DFT results

BaRh2(P2O7)2 [P-1] | hybrid DFT (HSE06) | calculated least direct gap: 3.82 eV | calculated band gap with spin-orbit coupling: 3.76 eV
sodium cadmium uranium oxide Na<sub>3</sub>Cd<sub>2</sub>UO<sub>6</sub> [No. 12] | hybrid DFT (HSE06) | calculated least direct gap: 2.98 eV
Lu<sub>2</sub>Si<sub>2</sub>O<sub>7</sub> [No. 92] | hybrid DFT (HSE06) | calculated least direct gap: 7.14 eV; vs observed: Lu2Si2O7 (C2/m): optical gap 7.15 eV (10 K, exciton peak in synchrotron VUV luminescence excitation)
potassium cobalt bromide K<sub>2</sub>CoBr<sub>4</sub> [No. 11] | hybrid DFT (HSE06) | calculated least direct gap: 4.31 eV
AgZnAuSiTe4 [I-4] | hybrid DFT (HSE06) | calculated least direct gap: 1.16 eV
rubidium thallium chloride RbTl<sub>4</sub>Cl<sub>5</sub> [No. 71] | hybrid DFT (HSE06) | calculated least direct gap: 3.48 eV | calculated band gap with spin-orbit coupling: 3.22 eV | calculated least direct gap with spin-orbit coupling: 3.24 eV
KNpCl5 [C2/c] | hybrid DFT (HSE06) | calculated least direct gap: 3.36 eV
Ca<sub>2</sub>InGa<sub>2</sub>GeSi<sub>2</sub>O<sub>12</sub>F [No. 11] | hybrid DFT (HSE06) | calculated least direct gap: 5.21 eV
radium ytterbium copper sulfide RaYbCuS<sub>3</sub> [No. 63] | hybrid DFT (HSE06) | calculated least direct gap: 1.54 eV
PbCuF4 [I4/mcm] | hybrid DFT (HSE06) | calculated least direct gap: 4.25 eV | calculated band gap with spin-orbit coupling: 4.10 eV
Ag<sub>2</sub>ZnGeTe<sub>4</sub> [No. 82] | r2SCANh | calculated least direct gap: 0.95 eV | calculated band gap with spin-orbit coupling: 0.76 eV | density: 5.89 g/cm³ | energy above competing phases: -13 meV/atom
Pa(BH<sub>4</sub>)<sub>3</sub> [No. 226] | hybrid DFT (HSE06) | calculated least direct gap: 1.03 eV
KBa3TaO6 [R-3c] | hybrid DFT (HSE06) | calculated least direct gap: 5.04 eV | calculated band gap with spin-orbit coupling: 5.00 eV | calculated least direct gap with spin-orbit coupling: 5.04 eV
CsYGeS<sub>3</sub> [No. 11] | hybrid DFT (HSE06) | calculated least direct gap: 1.86 eV | calculated band gap with spin-orbit coupling: 1.73 eV
strontium calcium oxide Sr<sub>2</sub>CaO<sub>3</sub> [No. 70] | GW (G0W0@r2SCAN) | calculated least direct gap: 5.83 eV | quasiparticle weight at valence top: 0.77 | quasiparticle weight at conduction bottom: 0.85 | calculated band gap with spin-orbit coupling: 5.81 eV | calculated least direct gap with spin-orbit coupling: 5.81 eV
ordered Cd<sub>0.5</sub>Zn<sub>0.5</sub>GeAs<sub>2</sub> [No. 82] | hybrid DFT (HSE06) | calculated least direct gap: 0.71 eV | calculated band gap with spin-orbit coupling: 0.62 eV | calculated least direct gap with spin-orbit coupling: 0.62 eV
BaGe<sub>2</sub>Se<sub>5</sub> [No. 227] | r2SCAN+rVV10 | calculated least direct gap: 1.76 eV
thallium iron neptunium oxide TlFeNpO<sub>6</sub> [No. 163] | DFT (r2SCAN) | calculated least direct gap: 1.15 eV | calculated band gap with spin-orbit coupling: 0.97 eV
lithium magnesium aluminum selenide LiMg<sub>2</sub>AlSe<sub>4</sub> [No. 121] | hybrid DFT (HSE06) | calculated least direct gap: 3.83 eV | density: 3.32 g/cm³ | energy above competing phases: 5 meV/atom
TlClO<sub>4</sub> [No. 62] | hybrid DFT (HSE06) | calculated least direct gap: 6.47 eV | calculated band gap with spin-orbit coupling: 5.95 eV | calculated least direct gap with spin-orbit coupling: 6.14 eV
C<sub>10</sub>H<sub>6</sub>Br<sub>2</sub>O<sub>2</sub>S<sub>3</sub> [No. 2] | r2SCAN+rVV10 | calculated least direct gap: 2.82 eV
Cs6VCl8 [Fm-3m] | hybrid DFT (HSE06) | calculated least direct gap: 3.24 eV
Ruddlesden-Popper Sr<sub>3</sub>Fe<sub>2</sub>O<sub>6</sub> | hybrid DFT (HSE06) | calculated least direct gap: 3.56 eV
LiThNSe [R-3m] | hybrid DFT (HSE06) | calculated least direct gap: 2.91 eV | calculated band gap with spin-orbit coupling: 2.65 eV | calculated least direct gap with spin-orbit coupling: 2.85 eV